In the lab, Sm (R-3m) shows a longitudinal speed of sound of 2.875 km/s (293 K), a transverse speed of sound of 1.618 km/s (293 K) and a Debye temperature of 169 K (compiled low-temperature limit). At the LDA level, rhombohedral samarium shows a longitudinal speed of sound of 3.03 km/s, a transverse speed of sound of 1.72 km/s and a Debye temperature of 182 K. According to r2SCAN, trigonal AcPdPtO6 [P-31c, #163] has a mean Bader basin volume (Pd) of 10.8 Å³, a mean Bader basin volume (Pt) of 12.0 Å³, a mean Bader basin volume (Ac) of 22.5 Å³ and a mean Bader basin volume (O) of 13.7 Å³. According to r2SCAN+rVV10 with HSE06 band edges, an interstitial H atom in trigonal tungsten sulfoselenide [P-3m1, #164] (in the growth that favours it most) has a formation energy with Fermi level at valence band top (charge +1) of 1.34 eV and a formation energy with Fermi level at valence band top (charge -1) of 3.50 eV. According to r2SCAN+rVV10 with HSE06 band edges, Pa-3 CuS2(100) on Fdd2 Ag2O3(010) (remark: this method failed a lab check: a barrier's change between two metals on one substrate) has an electron barrier of 0.32 eV and a hole barrier of 1.38 eV. At the r2SCAN level, ScMnRuAl [F-43m] shows a bulk over shear modulus of 1.61, a longitudinal sound speed of 6.30 km/s, a transverse sound speed of 3.67 km/s, a mean sound speed of 4.07 km/s, a Debye temperature of 488 K and a minimum lattice thermal conductivity of 1.2 W/(m K). At the r2SCAN level, orthorhombic La4IrGa3 [Pmm2, #25] shows a plasma frequency of 2.45 eV, a rms Fermi velocity of 2.56 ×10⁵ m/s, a resistivity times mean free path of 23.8 ×10⁻¹⁶ Ω m², a lowest plasma frequency of 1.89 eV, a highest plasma frequency of 2.71 eV and a resistivity times mean free path along best axis of 20.1 ×10⁻¹⁶ Ω m². According to r2SCAN+rVV10, La5Se5S2 [C2/m] has an interband ε2 (0.5 eV) of 4.8, an interband ε2 (0.75 eV) of 4.0, an interband ε2 (1 eV) of 3.4, an interband ε2 (1.25 eV) of 1.3, an interband ε2 (1.5 eV) of 0.58 and an interband ε2 (2 eV) of 0.71. At the r2SCAN+rVV10 level, a-Te-Se-Ge (39 at.% Se and 15 at.% Ge, balance Te) (remark: a learned potential made the glass) shows a density of 4.97 g/cm³. According to r2SCAN+rVV10, InPSe3S [P1] has an electron density of states mass of 0.92 m_e, an effective density of conduction states at 300 K of 2.2e+19 per cm³, a distance to the next conduction band of 0.68 eV, a hole mass of 0.80 m_e, a hole density of states mass of 0.81 m_e and an effective density of valence states at 300 K of 1.8e+19 per cm³. According to r2SCAN shifted to the HSE06 gap, monoclinic rubidium neodymium tetraphosphate [C2/c, #15] (remark: 4f levels left out) has an onset of direct absorption at 1 per μm of 7.93 eV, a calculated onset above band gap of 0.52 eV, an onset of direct absorption at 10 per μm of 8.64 eV, a direct absorption at 589 nm of 0.00 per μm and an efficiency of an ideal solar cell 0.5 μm thick by direct absorption of 0.0 %. At the r2SCAN+SOC level, VRh8 [I4/mmm] shows an energy of formation of -0.2 eV per atom. At the r2SCAN+rVV10 level, orthorhombic Rb2TiSeS2 [Cmcm, #63] shows an energy of formation of -1.6 eV per atom. According to PBEsol, tetragonal TiPtO4 [I41md, #109] has an elastic Debye temperature of 484.3 K. At the r2SCAN+rVV10 level, monoclinic HfTaTe4 [C2/m, #12] shows a band centre from the Fermi level (filled shells, Te 5p) of -3.21 eV. According to PBEsol, monoclinic IrNi4CuAl4 [Cm, #8] (-3% biaxial strain in the (100) plane) has a volume of 12 Å³ per atom. According to r2SCAN+U ΔSCF, scaled to measurement, tetragonal Sr2ScO3F [P4/nmm, #129] has an estimated energy of Ce³⁺'s lowest 4f-5d absorption of 3.56 eV. According to EAM (force field), Ti2WPt [Fm-3m] has a lowest optical phonon at the zone centre (negative if imaginary) of 134.6 cm⁻¹. According to r2SCAN+rVV10, triclinic C13H15NO3 [P-1, #2] has a nearest neighbours (H–N) of 1.03 Å, a nearest neighbours (C–H) of 1.08 Å, a nearest neighbours (C–O) of 1.22 Å, a nearest neighbours (C–C) of 1.33 Å and a nearest neighbours (C–N) of 1.35 Å. At the r2SCAN+rVV10 shifted to the HSE06 gap level, rhombohedral Li4Pa3Se8 [R-3m, #166] shows a refractive index at 589 nm (across c) of 2.67 and a refractive index at 589 nm (along c) of 2.33. At the r2SCAN+rVV10 level, simple cubic bismuth shows a states at the Fermi level per eV per atom of its element (Bi 6s) of 0.043 and a states at the Fermi level per eV per atom of its element (Bi 6p) of 0.47. At the HSE06 level, Ca2RhO3 [Immm] shows a calculated band gap of 0.0 eV. According to r2SCAN+rVV10, monoclinic InTeBr [P21/c, #14] has a highest phonon frequency of 224 cm-1, a highest longitudinal phonon frequency at gamma of 224 cm-1, a mean phonon frequency of 104 cm-1, a Debye temperature of the mean phonon frequency of 200 K, a widest phonon gap of 30 cm-1 and a zero point energy of 19.4 meV/atom. At the r2SCAN level, orthorhombic MgGaO(BO3) [Pnma, #62] shows a mean on site force constant (Mg) of 183 N/m, a mean on site force constant (Ga) of 274 N/m, a mean on site force constant (B) of 637 N/m and a mean on site force constant (O) of 322 N/m. According to r2SCAN, TiPdAs [Pnma] has a mean Bader charge (Ti) of 1.40 e, a mean Bader charge (Pd) of -0.50 e and a mean Bader charge (As) of -0.90 e. According to r2SCAN, cubic W6AlGe [Pm-3, #200] has a states at the Fermi level of 0.44 per eV per atom. At the r2SCAN level, orthorhombic Ag14AuBi [Amm2, #38] shows an electrons per atom (filled shells, Bi 6p) of 3.7 and a band centre from the Fermi level (filled shells, Bi 6p) of -3.81 eV. According to r2SCAN + SOC, p-type transport in orthorhombic Li4Ba3Sb4 [Immm, #71] (remark: The undoped crystal's own electrons and holes change the coefficient by 10 μV/K or more up to 10²⁰ per cm³ at 300 K, up to 10²⁰ at 600 K and up to 10²⁰ at 900 K, and the second set's often at heavier doping and lower temperature too. Those values, of which some even have their sign reversed, hang on the overlap, and on giving electrons and holes the same relaxation time. r2SCAN can close a real gap. HSE06 gives these bands a gap of 0.02 eV) has a Seebeck coefficient at 300 K (doping 1e+18 per cm³) of 3 μV/K, a Seebeck coefficient at 300 K (doping 1e+19 per cm³) of 6 μV/K, a Seebeck coefficient at 300 K (doping 1e+20 per cm³) of 38 μV/K and a Seebeck coefficient at 300 K (doping 1e+21 per cm³) of 20 μV/K. At the r2SCAN + SOC level, rhombohedral Rh3PdPt3 [R-3, #148] shows a bound on the energy product of 45 kJ/m³ and a spin magnetisation of 0.48 T. According to r2SCAN+rVV10, Ba4InBi4 [P42/nmc] has a volume of 43 Å³ per atom. At the HSE06 level, hexagonal Ba2CuAuP2 [P-6m2, #187] shows a calculated band gap of 0.0 eV. At the HSE06 level, tetragonal Cs2SrCaBi2 [P-4m2, #115] shows a calculated band gap of 1.6 eV. According to r2SCAN with HSE06 band edges, Li on Be's site in BeZnSi2As4 [I-4] has a transition level above valence band (0/-1) of 0.05 eV and a transition level below conduction band (0/-1) of 1.71 eV.